| crystal | symmetry | system | method | mean atomic volume [Å³/atom] | expt. |
|---|---|---|---|---|---|
| cubic C1 Ca1 O3 Y3 | Pm-3m | - | DFT (r2SCAN) | 14.5 | - |
| orthorhombic Cu2 K1 S4 V1 | Ama2 | - | r2SCAN+rVV10 | 21.4 | - |
| triclinic Co5 Li7 O12 | P-1 | - | r2SCAN+U | 8.0 | - |
| tetragonal Ca1 Cd1 Ga3 | I-4m2 | - | hybrid DFT (HSE06) | 21.3 | - |
| trigonal Al2 Bi1 Rh2 | P-3m1 | - | r2SCAN+rVV10 | 17.6 | - |
| monoclinic Al3 Ga1 Ge1 Sb2 Te1 | Cm | - | DFT (PBEsol) | 27.8 | - |
| cubic Be1 S4 Zn3 | P-43m | - | DFT (r2SCAN) | 18.2 | - |
| orthorhombic Mn1 Ni5 Pt6 | Immm | - | DFT (PBEsol) | 13.0 | - |
| monoclinic La3 N8 Ta3 | Pc | - | DFT (r2SCAN) | 14.1 | - |
| orthorhombic perovskite CaTiO3 | - | - | DFT (r2SCAN) | 11.1 | volume = 11.18 Å³/atom (diffraction) |
| monoclinic Br5 Cu1 Mn2 | Cm | - | r2SCAN+U+rVV10 | 31.4 | - |
| TaCo6Zn5 | Cmmm | - | DFT (r2SCAN) | 12.2 | - |
| CsCl-type CsI | Pm-3m | at a pressure of 2 GPa | DFT (PBEsol) | 40.7 | CsI (Pm-3m) at ambient pressure: volume = 47.62 Å³/atom (diffraction) |
| Ir2B | Pnnm | - | PET-OMAD-S (machine-learned potential) | 12.2 | - |
| cryolite (Na3AlF6) | - | - | DFT (r2SCAN) | 11.5 | volume = 11.72 Å³/atom (diffraction) |
| tetragonal Au1 Co1 Nb1 | I4mm | - | DFT (r2SCAN) | 15.3 | - |